compound & space group & observed & functional & remark & result \\
\hline
tetragonal NaLi$_{2}$PO$_{4}$ & #121 & NaLi2PO4 (nalipoite, Pnma): density = 2.58 g/cm³ (single crystal) & HSE06 & - & theoretical direct gap E$_{g}$^dir 8.07 eV; density 2.64 g/cc; energy relative to competing phases 8 meV/atom \\
orthorhombic Sr$_{2}$Ca$_{2}$Mn$_{3}$O$_{9}$ & #44 & - & PBE+U & - & theoretical direct gap E$_{g}$^dir 1.54 eV \\
SrHgO2 & R-3m & - & r²SCAN & - & theoretical direct gap E$_{g}$^dir 3.30 eV \\
monoclinic KNaB$_{2}$O$_{4}$ & #5 & - & HSE06 & - & theoretical direct gap E$_{g}$^dir 5.90 eV; density 2.36 g/cc \\
triclinic ordered In$_{2}$Te$_{0.5}$Se$_{2.5}$ & #1 & - & HSE06 & - & theoretical direct gap E$_{g}$^dir 1.51 eV \\
CuTeI & P41 & CuTeI (I41/amd): optical gap = 1.4 eV (single crystal, 298 K, spectral reflectance) & HSE06 & - & theoretical direct gap E$_{g}$^dir 1.45 eV \\
rhombohedral Ca$_{3}$Ta$_{4}$O$_{12}$F$_{2}$ & #166 & - & HSE06 & - & theoretical direct gap E$_{g}$^dir 5.40 eV; theoretical energy gap including spin-orbit interaction 5.03 eV; density 6.30 g/cc; energy relative to competing phases 19 meV/atom \\
tetragonal Cs$_{2}$PbCl$_{2}$F$_{2}$ & #139 & - & HSE06 & - & theoretical direct gap E$_{g}$^dir 4.36 eV \\
monoclinic TbB$_{3}$O$_{6}$ & #4 & - & PBE & 4f levels left out & theoretical direct gap E$_{g}$^dir 5.26 eV \\
monoclinic RbNaSc$_{2}$O$_{4}$ & #10 & - & HSE06 & - & theoretical direct gap E$_{g}$^dir 5.27 eV \\
orthorhombic CsAuO$_{2}$ & #63 & - & HSE06 & - & theoretical direct gap E$_{g}$^dir 3.75 eV; density 6.03 g/cc; energy relative to competing phases -105 meV/atom \\
orthorhombic KLiPdAs$_{2}$ & #63 & - & HSE06 & - & theoretical direct gap E$_{g}$^dir 1.07 eV \\
monoclinic Na$_{2}$GeSe$_{3}$ & #9 & Na2GeSe3 (P21/c): band gap = 2.6 eV (absorption edge in optical transmission) & r²SCAN+rVV10 & - & theoretical direct gap E$_{g}$^dir 1.35 eV \\
triclinic Pd$_{2}$I$_{2}$BrCl & #1 & - & HSE06 & - & theoretical direct gap E$_{g}$^dir 1.75 eV \\
ZrSeS2 & Pm & - & HSE06+D3 & - & theoretical direct gap E$_{g}$^dir 1.43 eV; density 4.74 g/cc; energy relative to competing phases 11 meV/atom \\
rhombohedral Ag$_{3}$IrNb$_{2}$S$_{6}$ & #166 & - & HSE06 & - & theoretical direct gap E$_{g}$^dir 1.37 eV \\
monoclinic CsMoF$_{4}$ & #5 & - & r²SCAN & - & theoretical direct gap E$_{g}$^dir 2.54 eV \\
LiBePO4 & Pc & - & r²SCAN0 & - & theoretical direct gap E$_{g}$^dir 9.79 eV; density 2.74 g/cc; energy relative to competing phases 9 meV/atom \\
tetragonal K$_{2}$Ba$_{2}$OTe$_{2}$ & #139 & - & HSE06 & - & theoretical direct gap E$_{g}$^dir 3.27 eV \\
tetragonal Nd$_{2}$Th$_{3}$O$_{9}$ & #119 & - & HSE06 & 4f levels left out & theoretical direct gap E$_{g}$^dir 4.33 eV \\
Ba2LaBiO6 & Fm-3m & Ba2LaBiO6 (monoclinic double perovskite, C2/m): optical gap = 1.77 eV (powder, diffuse reflectance) & r²SCANh & - & theoretical direct gap E$_{g}$^dir 4.02 eV; density 6.96 g/cc; energy relative to competing phases 28 meV/atom \\
monoclinic ScTaS$_{4}$ & #10 & - & HSE06 & - & theoretical direct gap E$_{g}$^dir 0.84 eV \\
black orthorhombic CsPbI$_{3}$ & - & - & r²SCAN & - & theoretical direct gap E$_{g}$^dir 2.92 eV \\
cubic perovskite NaMgF$_{3}$ & - & NaMgF3 (neighborite, Pnma): density = 3.058 g/cm³ (X-ray density) & HSE06 & - & theoretical direct gap E$_{g}$^dir 8.72 eV; density 2.90 g/cc; energy relative to competing phases 44 meV/atom \\